compound, space group, theory, result, expt.
cubic Ni2FeGa, Fm-3m, r2SCAN, net spin moment 0.94 μB per atom, Ni2FeGa (orthorhombic martensite): saturation moment per atom 0.792 μB (5 K)
rhombohedral InAsO3, R3m, r2SCAN, crystallographic density Dx 5.07 g/cm^3; E_hull (compound itself excluded from the hull) 39 meV per atom; cohesive energy (E_coh) 4.28 eV atom⁻¹, -
Ag2Cu5Al, I4/mmm, MACE-MPA-0 (machine-learned potential), Hill shear modulus 41.56 GPa; isotropic Young's modulus in the Voigt–Reuss–Hill (VRH) scheme 111.6 GPa; elastic stiffness constant C11 186.6 GPa; elastic stiffness constant C12 59.64 GPa; elastic stiffness constant C13 106.6 GPa; elastic stiffness constant C33 144.3 GPa, -
tetragonal Cd2NF, I4_1/amd, PBEsol, theoretical VBM–CBM gap 0.00 eV, "Cd2NF (alloy, Fm-3m): optical gap 2.48 eV (298 K, UV-vis diffuse reflectance)"